Simulation summary

Q: What does r²SCAN give for rhombohedral PtPd8Ca3 (No. 166)?
A: The shear modulus is 44.8 GPa, the elastic modulus is 120 GPa, the Poisson's ratio is 0.34, the volumetric mass density is 8.84 g cm⁻³, the bulk modulus −V(∂P/∂V) is 122 GPa and the universal anisotropy index A^U is 0.29.

Q: What does r²SCAN give for Ca2Ir5Ga4 (Fmmm)?
A: The reflectance (λ = 450 nm) is 47 %, the reflectance (λ = 550 nm) is 52 %, the reflectance (λ = 633 nm) is 59 % and the reflectance (λ = 650 nm) is 60 %.

Q: What does r²SCAN give for hexagonal Zn2La (No. 191)?
A: The n(La 5d) per atom summed over filled states is 2.8, the occupied La 5d band center relative to the Fermi level is -1.80 eV, the n(La 4f) per atom summed over filled states is 0.2, the occupied La 4f band center relative to the Fermi level is -1.10 eV, the n(Zn 3d) per atom summed over filled states is 9.9 and the occupied Zn 3d band center relative to the Fermi level is -7.25 eV.

Task: estimate the r2SCAN + SOC result for holes in the valence band of kieserite-type MgSeO4·H2O (No. 15).
Answer: thermopower at 900 K for a doping level of 1e+18 cm⁻³ 830 uV/K, thermopower at 900 K for a doping level of 1e+19 cm⁻³ 632 uV/K, thermopower at 900 K for a doping level of 1e+20 cm⁻³ 434 uV/K and thermopower at 900 K for a doping level of 1e+21 cm⁻³ 241 uV/K

Q: What does r²SCAN give for hexagonal Sn2AuHf6 (No. 189)?
A: The reflectance (λ = 450 nm) is 48 %, the reflectance (λ = 550 nm) is 53 %, the reflectance (λ = 633 nm) is 56 % and the reflectance (λ = 650 nm) is 57 %.

Task: estimate the r2SCAN with HSE06 band edges result for interstitial O in inverse spinel SnZn2O4 (No. 91) (defect formation energy minimized over growth conditions) (remark: further charges may be stable).
Answer: defect formation energy at mid-gap 3.22 eV

Task: estimate the PET-OMat-S (machine-learned potential) result for a neutral Pd-on-In antisite defect (next to 1 Al, 5 In and 8 Pd) in tetragonal ordered PdIn0.75Al0.25 (No. 123) (pure-element reservoirs, 32-atom supercell).
Answer: E_form -0.01 eV

Q: What does r2SCAN+rVV10 give for orthorhombic Bi5InCa2 (No. 65)?
A: The nearest-neighbour bond length d(In–Bi) is 3.30 angstrom, the nearest-neighbour bond length d(Ca–Bi) is 3.40 angstrom and the first-neighbor distance r(Bi–Bi) is 3.44 angstrom.

Q: What does r2SCAN+rVV10 with HSE06 band edges give for monoclinic Pt5Se4(001)/cubic Na2Se(110) (remark: this method failed a lab check: a barrier's change between two metals on one substrate)?
A: The barrier height ΦBn is 1.30 eV and the barrier height ΦBp is 1.64 eV.

Q: What does r²SCAN give for tetragonal NiMn2CrN (No. 115)?
A: The largest sphere-integrated spin magnetic moment is 3.04 μ_B.

Q: What does MACE-MPA-0 (machine-learned potential) give for monoclinic Sr5N2Se2 (No. 12) (under biaxial strain of +3% in the (001) plane)?
A: The atomic volume is 28.3 Å³/atom.

Q: What does r²SCAN give for tetragonal Co2Mn5Cr (No. 139)?
A: The absorption cross section per particle volume (C_abs/V) for a small sphere immersed in water, 400 to 700 nm is 9.8 μm²/μm³ and the absorption cross section per particle volume (C_abs/V) for a small sphere immersed in water, 700 to 1350 nm is 3.7 μm²/μm³.

Q: What does Stillinger-Weber (force field) give for trigonal Hg3SSe2 (No. 156) (-2.4% strain applied along the [11-20] axis)?
A: The atomic volume is 26.9 Å³/atom.

Experimentally, Zr2Se (Pnnm) has a volume of 19.91 Å³/atom (diffraction).
Task: estimate the r²SCAN result for Zr2Se (P63/mmc).
Answer: atomic volume 21.9 Å³/atom

Q: What does MACE-MPA-0 (machine-learned potential) give for MnRh2Ga (Fm-3m) (+1.5% uniaxial strain along [001])?
A: The lowest zone-center optical phonon frequency (negative if imaginary) is 177.1 1/cm.

Q: What does r2SCAN-L give for tetragonal B7NP6 (No. 119) (under biaxial strain of +3% in the (001) plane)?
A: The directional harmonic mean hole mass ⟨1/mh*⟩⁻¹ is 0.333 m0.